Laboratory data

composition, source, volume of the unit cell
"BeAlSiHO5 (P21/c, Z = 4, diffraction)", experimental, "312.1 Å³, or 8.67 Å³ per atom"
"Ag3SbS3 (pyrargyrite, proustite type, R3c, hexagonal axes, 42 atoms per cell)", experimental, "920.4 Å³, or 21.91 Å³ per atom"